{"compound": "Zr2GaN", "space_group": "P6_3/mmc", "method": "r²SCAN", "resistivity–mean free path product along the worst axis [×10⁻¹⁶ Ω m²]": 19.9}
{"compound": "AgRhF6", "space_group": "P2_1/c", "method": "r²SCAN", "cohesive energy Ec [eV/atom]": 3.28, "D_calc [g/cc]": 4.84}
{"compound": "Ba2Ag2CuZnF14", "space_group": "C2/c", "method": "r2SCAN+U", "calculated lowest direct bandgap [eV]": 1.15}
{"compound": "Immm Nb3B4(101) on R-3m Ge4As2Te7(0001)", "method": "r2SCAN+rVV10 with HSE06 band edges", "remark": "this method failed a lab check: a barrier's change between two metals on one substrate", "ΦBp [eV]": -0.14}
{"compound": "BaCu2As2", "space_group": "I4/mmm", "method": "r²SCAN", "resistivity–mean free path product along the worst axis [×10⁻¹⁶ Ω m²]": 25.1}
{"compound": "Si5C", "space_group": "P2/m", "system": "-2.25% (001) biaxial strain", "method": "GFN1-xTB (tight binding)", "calculated Eg [eV]": 0.00}
{"compound": "NaPu(CO3)2", "space_group": "Pmc2_1", "method": "r²SCAN", "DOS effective mass md* of the conduction band [mₑ]": 11, "effective density of states for electrons at T = 300 K [per cm³]": 9e+20, "energy separation to the next conduction band of the same spin [eV]": 0.00, "energy separation to the opposite-spin conduction band minimum [eV]": 0.19, "hole effective mass [mₑ]": 35, "valence band DOS mass [mₑ]": 10}
{"compound": "monoclinic Cu2SiS3(010)/cubic K2O(110) heterointerface", "method": "r2SCAN+rVV10 with HSE06 band edges", "barrier height for holes going from the film to the substrate [eV]": -0.287, "barrier height for electrons going from the substrate to the film [eV]": -0.996}
{"compound": "cristobalite-like germanium diselenide", "space_group": "I-42d", "system": "germanium 3d core state, reference: germanium, in space group 227", "method": "r²SCAN", "binding energy EB (E_VBM = 0) [eV]": 29.82, "core-level binding energy shift [eV]": 0.46, "initial-state contribution to the core-level shift [eV]": 0.17, "final-state contribution to the core-level shift [eV]": 0.29}
{"compound": "monoclinic Sr2CaWO6", "system": "point defect La_{Ca}", "method": "r2SCAN with HSE06 band edges", "remark": "further charges may be stable", "donor level (0/+1) above Ev [eV]": 4.06, "donor level (0/+1) below Ec [eV]": 0.56}
{"compound": "LiCaAlSb2", "space_group": "P3m1", "system": "temperature: 300, grain: 50", "method": "Boltzmann equation in PET-MAD, on a structure that the potential relaxed and DFT didn't", "mean phonon thermal conductivity κph at 300 K and 50 nm grain size from the Boltzmann transport equation with a machine-learned interatomic potential [W/m-K]": 2.92}
{"compound": "Mg3RuNi2In3", "space_group": "P-62m", "method": "r²SCAN", "mean atomic volume [Å^3/atom]": 17.1}
{"compound": "Y5SnS5", "space_group": "C2/m", "method": "r2SCAN+rVV10", "44 component of the elastic stiffness tensor in Voigt notation [GPa]": 32.6, "55 component of the elastic stiffness tensor in Voigt notation [GPa]": 56.5, "66 component of the elastic stiffness tensor in Voigt notation [GPa]": 31.7, "15 component of the elastic stiffness tensor in Voigt notation [GPa]": -13.7, "25 component of the elastic stiffness tensor in Voigt notation [GPa]": 0.2, "35 component of the elastic stiffness tensor in Voigt notation [GPa]": 19.8}
{"compound": "SrMg12", "space_group": "I4/mmm", "method": "r²SCAN", "bare Drude plasma energy [eV]": 4.53, "minimum unscreened plasma energy over polarizations [eV]": 4.11, "energy of the lowest-lying plasmon [eV]": 10.57, "plasmonic quality factor −ε1/ε2 at 633 nm": 1.9, "αs (opaque sample) [%]": 17, "T_vis of a 10 nm film [%]": 25}
{"compound": "tetragonal bismuthyl chloride", "system": "substitutional vanadium on the Bi site", "method": "r2SCAN+rVV10 with HSE06 band edges", "double donor level (+1/+2) above Ev [eV]": 1.39, "double donor level (+1/+2) below Ec [eV]": 2.19, "donor level (0/+1) above Ev [eV]": 1.72, "donor level (0/+1) below Ec [eV]": 1.86, "acceptor level (−1/0) above Ev [eV]": 3.20, "acceptor level (−1/0) below Ec [eV]": 0.38}
{"compound": "MoZn2Al", "space_group": "I4/mmm", "method": "PBEsol", "bulk modulus K [GPa]": 145}
{"compound": "La3Mg4Sb5O21", "space_group": "P1", "method": "r2SCAN+U", "D_calc [g/cc]": 5.80, "decomposition energy (negative if stable) [meV/atom]": 34}
{"compound": "Ti2Cl3Br3", "space_group": "Amm2", "system": "+3% (010) biaxial strain", "method": "LDA", "remark": "doubtful: the gap is so narrow that the bands may be crossed or inverted", "calculated Eg [eV]": 0.12}
{"compound": "Y6NiSn2", "space_group": "P-62m", "method": "r²SCAN", "μ_0M_s [T]": 0.17, "P(EF) [%]": 57}
{"compound": "Ta2VRh", "space_group": "P4/mmm", "method": "PET-OMat-S (machine-learned potential)", "remark": "without LO-TO splitting", "highest phonon wavenumber at q = 0 (without LO–TO splitting) [1/cm]": 279}
{"compound": "chalcopyrite BeSiAs2 (001) surface", "space_group": "I-42d", "system": "terminated by a half layer of As over BeSi, from the bulk band edges", "method": "r²SCAN", "conduction band minimum below the vacuum level [eV]": 4.29}
{"compound": "I4/mcm TiSb2(110) on I41/amd Mg2NF(001)", "method": "r2SCAN+rVV10 with HSE06 band edges", "remark": "this method failed a lab check: a barrier's change between two metals on one substrate", "ΦBn [eV]": 1.33, "ΦBp [eV]": 2.34}
{"compound": "C16H17BrO4", "space_group": "P2_1", "method": "HSE06", "calculated Eg [eV]": 4.41}
{"compound": "Cu3MgV4O14", "space_group": "P1", "method": "r2SCAN+U", "mean atomic volume [Å^3/atom]": 13.4}
{"compound": "tetragonal ZnSnAs2(110)/zinc-blende BeTe(110) heterointerface", "method": "r2SCAN+rVV10", "remark": "not checked against measurements", "barrier height for holes going from the film to the substrate [eV]": 0.28, "barrier height for electrons going from the substrate to the film [eV]": -1.48}
{"compound": "Cs5P2Br2", "space_group": "Cmce", "method": "r2SCAN+rVV10", "μ_0M_s [T]": 0.032}
{"compound": "RbCuPdF5", "space_group": "Imma", "expt.": "RbCuPdF5 (Pnma): volume 16.70 Å³/atom (diffraction)", "method": "r²SCAN", "mean atomic volume [Å^3/atom]": 15.5}
{"compound": "CdZn4Se3Te2", "space_group": "Cm", "system": "-0.8% (001) biaxial strain", "method": "mBJ", "calculated Eg [eV]": 1.88}
{"compound": "molybdenum phosphide (MoP)", "space_group": "P3m1", "system": "point defect Lu_{Mo}, on 1 of 18 sublattice sites", "method": "HISS", "electronic density of states near the Fermi level (within about 0.4 eV) [states/eV per atom]": 0.300}
{"compound": "Zr2CoSn2", "space_group": "C2/m", "system": "119Sn Mössbauer spectroscopy", "method": "r²SCAN", "site-averaged isomer shift δIS (CaSnO3 or SnO2 reference) [mm/s]": 1.67}
{"compound": "La2S3", "space_group": "Pnma", "system": "Mg on La's site, site 4c at 0.26 0.25 0.96", "method": "r2SCAN+rVV10 with HSE06 band edges", "photoluminescence linewidth at 300 K for recombination of a conduction-band electron with the defect in charge state 0 [eV]": 0.37}
{"compound": "Fe3GaN", "space_group": "Cmcm", "system": "+1.5% biaxial strain in the (001) plane", "method": "HSE06", "net magnetic moment μ [μB per atom]": 1.92}